In the lab, Bi2SrO6 (P-31m) shows a volume of 15.77 Å³/atom (diffraction).
Q: What does first-order quasi-harmonic phonons in HSE06 (with r²SCAN's k-mesh correction) give for Bi$_{2}$SrO$_{6}$ [P-31m]?
A: The mean Grüneisen parameter at 300 K by HSE06 is 0.81, the Reuss bulk modulus at 300 K by HSE06 is 70.8 GPa, the heat capacity at constant pressure at 300 K by HSE06 is 179.1 J/(mol K) and the volume at 300 K with vibrations by HSE06 is 16.10 Å³ per atom.